Computed values

| Compound | Space group | Method | Calculated minimum vertical band gap [eV] | experiment |
|---|---|---|---|---|
| CsPbBr3 | I4/mcm, tetragonal | HSE06 | 2.493 | - |
| face-centered cubic Xe | - | r²SCAN+D3(BJ) | 6.943 | band gap 9.33 eV (limit of the j=3/2 exciton series) |